[r²SCAN shifted to the HSE06 gap] Mg3N4U [I4/mmm]: refractive index at long wavelengths = 2.48, electronic permittivity = 6.15, refractive index at 589 nm = 2.60, birefringence at long wavelengths = 0.079, birefringence at 589 nm = 0.055, Abbe number = 16
[r²SCAN+U] Na3Ca2UO6 [C2/m]: distance to the next valence band of its spin = 1.48 eV, distance to the valence top of the other spin = 1.40 eV
[r²SCAN+rVV10] glassy (Ta2O5)0.667(TiO2)0.217(SiO2)0.117 (remark: a learned potential made the glass): electronic dielectric constant = 4.20, static dielectric constant = 18.8
[r²SCAN+rVV10] Zr3AlN(001) deposited on AlSb(110): shortest distance across = 2.65 Å, interface dipole = -0.71 eV
[r2SCAN] Sc2Ti3O9 [Cc]: density = 4.09 g/cm³, cohesive energy = 6.90 eV/atom
[HSE06] SrBi2O6 [P63/mcm], (10-12) surface, ending in O over O and Bi, from the bulk band edges: surface electron affinity = 5.68 eV
[r²SCAN+U] F6FeGaLi [P4_2nm]: field gradient Vzz (Ga) = 2.24 ×10²¹ V/m², field gradient's asymmetry (Ga) = 0.35, quadrupole coupling size (Ga) = 9.25 MHz, highest NQR line (Ga) = 4.72 MHz
[PET-MAD-S 1.6 (machine-learned potential)] C [Fd-3m]: volume = 5.6 Å³ per atom [lab value: volume = 5.67 Å³/atom (293 K, diffraction)]
[r2SCAN] Mg2O8PbSnZn2 [C2/m], on the lattice of Mg2Zn2SnGeO8: lowest optical phonon at the zone centre (negative if imaginary) = 77.70 cm⁻¹
[r2SCAN] Au3Nb2 [Immm] (remark: without LO-TO splitting): highest zone-center phonon frequency = 191 cm⁻¹
[r2SCAN] Ca4Ga2Sn5 [P2/m]: mean Bader charge (Ca) = 1.39 e, mean Bader charge (Ga) = -0.67 e, mean Bader charge (Sn) = -0.84 e
[PBEsol+DMFT] Co3Cu3S8 [R-3m], Fe atom occupying a Cu lattice site (FeCu) (6-fold site), 1 in 6: largest lasting moment of a d shell in the paramagnet = 1.125 μB, largest instantaneous moment of a d shell = 1.911 μB
[M06-SX] Cd2Se2Te3Zn3 [R3m]: theoretical smallest direct gap = 1.167 eV
[r2SCAN] As2CuO6 [C2/c]: mean electron effective mass = 4.60 electron masses
[r²SCAN+rVV10] AgCuGeHgSe4 [I-4], at 300 K: frequency below which heat is carried (50%) = 28 cm-1, frequency below which heat is carried (90%) = 92 cm-1
[PBEsol] InGa5As5Sb [P3m1]: formation energy = -0.22 eV per atom
[r²SCAN+rVV10] LaNp2Te6Tl3 [C2/m]: field gradient Vzz (La) = 1.67 ×10²¹ V/m², field gradient's asymmetry (La) = 0.23, quadrupole coupling size (La) = 8.32 MHz, highest NQR line (La) = 1.77 MHz
[r2SCAN] AgBeF5K [C2/c]: mean spins with what they induce (Ag) = 1 μB
[PBE0] α-Al2O3, Y–vacancy complex (YAl–VAl) (remark: the host may rearrange around Y_Al–v_Al(+3); Y_Al–v_Al(+2) can rearrange into a lower defect; the host may rearrange around Y_Al–v_Al(+2); Y_Al–v_Al can rearrange into a lower defect): transition level above valence band (+3/+2) = 0.46 eV
[r2SCAN] stannite Cu2MnSnS4 [I-42m]: lattice constant a = 5.485 Å, lattice constant c = 10.80 Å, density = 4.382 g/cm³, mean distance to the nearest neighbour = 2.334 Å, shortest distance from Cu to its first shell of neighbours = 2.304 Å, longest distance from Cu to its first shell of neighbours = 2.304 Å [lab value: a = 5.49, c = 10.72 Å (stannite, 300 K), density = 4.343 g/cm³ (tetragonal, X-ray density)]
[r2SCAN] CoFeSn4 [I422], (101) slab, Sn termination above Fe: work function = 4.18 eV
[HSE06] MnP-type PW [Pnma], +2% biaxial strain in the (010) plane: volume = 14.7 Å³ per atom [lab value: unstrained PW (Pnma): volume = 14.39 Å³/atom (diffraction)]
[r2SCAN] Al16Ni7Ti6 [Fm-3m], (100) slab, a half-occupied layer of Ni termination above Ti: tensile surface stress averaged over directions = 0.7 N/m
[r²SCAN+rVV10 with HSE06 band edges] Ca2Se3Sr [P-3m1], Sr vacancy (VSr), in the growth that favours it most: formation energy with Fermi level in mid gap = 0.78 eV
[r²SCAN+rVV10] Cl3Co [P-31m], sheet, 4 layers: cleavage energy = 0.23 J/m²
[r2SCAN] SrTiPd2 [P4/mmm]: plasma frequency = 3.82 eV, rms Fermi velocity = 3.92 ×10⁵ m/s, resistivity times mean free path = 14.5 ×10⁻¹⁶ Ω m², lowest plasma frequency = 2.57 eV, highest plasma frequency = 4.31 eV, resistivity times mean free path along best axis = 12.4 ×10⁻¹⁶ Ω m²
[r²SCAN+rVV10] amorphous Ti49Ge34Al17 oxide (remark: a learned potential made the glass): Cahill-Pohl minimum thermal conductivity at 300 K = 1.1 W/(m K), Cahill-Pohl minimum thermal conductivity at high temperature = 1.2 W/(m K), longitudinal speed of sound = 5.66 km/s, transverse speed of sound = 3.12 km/s
[r2SCAN] Ac2HLiS3 [Immm]: field gradient Vzz (H) = 0.093 ×10²¹ V/m², field gradient's asymmetry (H) = 0.22, quadrupole coupling size (H) = 0.0064 MHz, highest NQR line (H) = 0.0052 MHz
[HSE06] MgO12S3Zr [R-3]: theoretical band gap = 6.09 eV
[r2SCAN] F6KTlZr [P-31c]: distance to the next valence band = 0.31 eV
[r²SCAN+rVV10] Ba2KSe5U [Immm]: volume = 35.5 Å³ per atom
[r²SCAN+rVV10 with HSE06 band edges] Cu(110)/InAs(110) interface (remark: this method failed a lab check: a barrier's change between two metals on one substrate): electron barrier = -0.48 eV, hole barrier = 0.77 eV [lab value: Cu on InAs: Schottky barrier for holes = 0.38 eV ((110) face, 80 K, p-type, atomically clean or etched surface)]